{"compound": "rhombohedral Sc₆WO₁₂", "space_group": "R3̄", "system": "mobile electrons", "method": "r2SCAN+SOC", "remark": "The electrons are so heavy that they may hop rather than move in bands, which the calculation assumes", "900 K Seebeck coefficient when doped to 1e+18 carriers per cubic centimeter [uV/K]": -814, "900 K Seebeck coefficient when doped to 1e+19 carriers per cubic centimeter [uV/K]": -616, "900 K Seebeck coefficient when doped to 1e+20 carriers per cubic centimeter [uV/K]": -417, "900 K Seebeck coefficient when doped to 1e+21 carriers per cubic centimeter [uV/K]": -216}
{"compound": "orthorhombic Ba₂InSbS₅", "space_group": "Cmc2₁", "method": "r2SCAN+rVV10", "In–S nearest-neighbor distance [angstrom]": 2.43, "Sb–S nearest-neighbor distance [angstrom]": 2.46, "Ba–S nearest-neighbor distance [angstrom]": 3.13}
{"compound": "hexagonal Er₃CoGaS₇", "space_group": "P6₃", "method": "DFT (r2SCAN)", "total magnetic moment μ_tot excluding 4f electrons [μB per formula unit]": 0.00}
{"compound": "BiI3-type iron trichloride", "system": "(101̄4) surface, top layer FeCl₂, then Cl", "method": "r2SCAN+U+rVV10", "surface energy [J/m2]": 0.3}
{"compound": "SrSn₂As₂(0001) [R3̄m]/zirconium(0001) [P6₃/mmc] interface", "method": "r2SCAN+rVV10", "interface separation energy [J/m2]": 1.51, "shortest interfacial contact distance [angstrom]": 2.74, "Φ(SrSn₂As₂) − Φ(Zr) [eV]": -0.55}
{"compound": "orthorhombic ScInCdSe₃", "space_group": "Cmcm", "method": "DFT (r2SCAN)", "remark": "doubtful: this method may have relaxed the cell to another structure than the given one; without LO-TO splitting", "ω_max(Γ) [cm^-1]": 257}
{"compound": "C14 TaMn₂", "method": "optB88-vdW", "mean atomic volume [Å³ per atom]": 13, "experimental value": "volume = 13.26 Å³/atom (diffraction)"}
{"compound": "TiVCo2", "space_group": "P4/mmm", "method": "DFT (r2SCAN)", "unscreened Drude ħω_p [eV]": 3.77, "position of the lowest plasmon resonance [eV]": 15.95, "total solar absorptance of an opaque surface [%]": 47, "daylight transmission at 10 nm thickness [%]": 16, "hyperbolic spectral bandwidth Δ(ħω) [eV]": 0.00, "mean interband ε″ (800–2500 nm)": 20}
{"compound": "half-Heusler niobium iron antimonide", "method": "PET-OMAD, Reuss's bound at 300 K, on a structure that the potential relaxed and DFT didn't", "incompressibility [GPa]": 161}
{"compound": "KNaPaTe3", "space_group": "P21/m", "method": "r2SCAN+rVV10", "mean atomic volume [Å³ per atom]": 35}
{"compound": "orthorhombic TaSi", "space_group": "Immm", "method": "DFT (r2SCAN)", "incompressibility [GPa]": 191}
{"compound": "hexagonal Sc₃Rh₃Ge₂As", "space_group": "P6̄2m", "method": "DFT (r2SCAN)", "wavelength at the reflectance minimum [nm]": 550, "reflectance at the dip [%]": 41}
{"compound": "Y8P3NS4", "space_group": "R-3m", "method": "DFT (r2SCAN)", "mean atomic volume [Å³ per atom]": 21}
{"compound": "Hf3MnN", "space_group": "Cmcm", "method": "DFT-PBEsol", "mean atomic volume [Å³ per atom]": 15}
{"compound": "rhombohedral lanthanum aluminium oxide", "space_group": "R3̄c", "system": "Ca-for-La substitution, substitution level 1/8", "method": "DFT (r2SCAN)", "substitutional energy [eV]": 3.8}
{"compound": "cubic ordered Mg₀.₇₅Zn₀.₂₅Se", "space_group": "P4̄3m", "system": "Li-for-Zn substitution, at the defect's most favorable μ limit", "method": "r2SCAN+rVV10 with HSE06 band edges", "remark": "further charges may be stable", "defect formation energy of the +1 charge state for EF at the valence band edge [eV]": 1.36, "defect formation energy of the 0 charge state for EF at the valence band edge [eV]": 0.99, "defect formation energy of the -1 charge state for EF at the valence band edge [eV]": 1.80}
{"compound": "tetragonal TaPO₅", "space_group": "P4/nmm", "system": "using the TaSbO₅ cell parameters", "method": "r2SCAN+D3(BJ)", "lowest optical-branch frequency at the BZ center (negative for an imaginary mode) [cm^-1]": 85.04, "one-third of the trace of the high-frequency dielectric tensor": 3.925, "static refractive index n(0) averaged over directions": 1.981, "optical birefringence (extraordinary minus ordinary)": 0.051}
{"compound": "tetragonal LaIrPdSn₂", "space_group": "P4/nmm", "method": "DFT (r2SCAN)", "mean atomic volume [Å³ per atom]": 22}
{"compound": "EuYCl4", "space_group": "C2/c", "method": "r2SCAN+rVV10", "saturation magnetic polarisation Js [T]": 0.55, "electron spin polarisation at εF [%]": 31}
{"compound": "hexagonal YMg₃Pd₂", "space_group": "P6/mmm", "method": "DFT (r2SCAN)", "imaginary part of the interband dielectric function at 3 eV": 7.5, "imaginary part of the interband dielectric function at 5 eV": 3.7}
{"compound": "Sc5AuS8", "space_group": "F-43m", "method": "DFT-PBEsol", "incompressibility [GPa]": 83}
{"compound": "monoclinic Ca₃Si₂P₄", "space_group": "P2₁/c", "system": "(010) surface, top layer Ca₂P, then P, from the bulk band edges", "method": "hybrid DFT (HSE06)", "surface electron affinity [eV]": 3.1}
{"compound": "tetragonal Mn₅FeAs₂Se₂", "space_group": "P4mm", "method": "DFT (r2SCAN)", "remark": "the magnetic order is undecided", "net spin moment [μ_B/atom]": 0.1}
{"compound": "trigonal SrMgPt₂Ge₂", "space_group": "P3̄m1", "method": "DFT (r2SCAN)", "modulus of the magnesium nuclear quadrupole coupling e²Qq/h [MHz]": 4.69, "highest NQR transition frequency for Mg [MHz]": 1.41, "principal EFG component Vzz at the Ge site [×10²¹ V/m²]": 10.3, "EFG asymmetry parameter η at the Ge site": 0.00, "modulus of the germanium nuclear quadrupole coupling e²Qq/h [MHz]": 49.0, "highest NQR transition frequency for Ge [MHz]": 8.17}
{"compound": "orthorhombic Mg₂ZnF₆", "space_group": "Pnnm", "method": "DFT (r2SCAN)", "average net Bader charge per Mg atom [e]": 1.80, "average net Bader charge per Zn atom [e]": 1.51, "average net Bader charge per F atom [e]": -0.85}
{"compound": "ScTi4N5", "space_group": "C2/m", "system": "spin-orbit: if heavy", "method": "linear response in r2SCAN", "λe-ph": 0.61}
{"compound": "Ba2Mg4Ge3Bi", "space_group": "P-4m2", "method": "DFT (r2SCAN)", "electron occupation of the 5p subshell per barium atom": 6.0, "occupied Ba 5p band center relative to the Fermi level [eV]": -13.97, "electron occupation of the 4s subshell per germanium atom": 1.7, "occupied Ge 4s band center relative to the Fermi level [eV]": -8.10, "electron occupation of the 4p subshell per germanium atom": 4.2, "occupied Ge 4p band center relative to the Fermi level [eV]": -1.85}
{"compound": "orthorhombic dipotassium trisulfide", "space_group": "Cmc2₁", "method": "r2SCAN+rVV10", "mean atomic volume [Å³ per atom]": 26, "experimental value": "volume = 27.08 Å³/atom (diffraction)"}
{"compound": "trigonal Sc₄CNS₂", "space_group": "P3̄m1", "method": "DFT (r2SCAN)", "density of states at the Fermi level [per eV per atom]": 0.27}
{"compound": "NdVGe3", "space_group": "P63/mmc", "method": "DFT (r2SCAN)", "density of states at the Fermi level [per eV per atom]": 0.15}
{"compound": "monoclinic C₁₈H₁₅NO₅", "space_group": "Cc", "method": "hybrid DFT (HSE06)", "computed bandgap energy [eV]": 4.1}
{"compound": "tetragonal copper tungsten selenide", "space_group": "I4̄2m", "method": "DFT (r2SCAN)", "Kurtz–Perry effective second-harmonic generation coefficient dKP [pm/V]": 38.9, "largest second-harmonic generation d coefficient for all-parallel polarisations [pm/V]": 53.1, "nonlinear optical Miller delta δM [pm/V]": 0.156}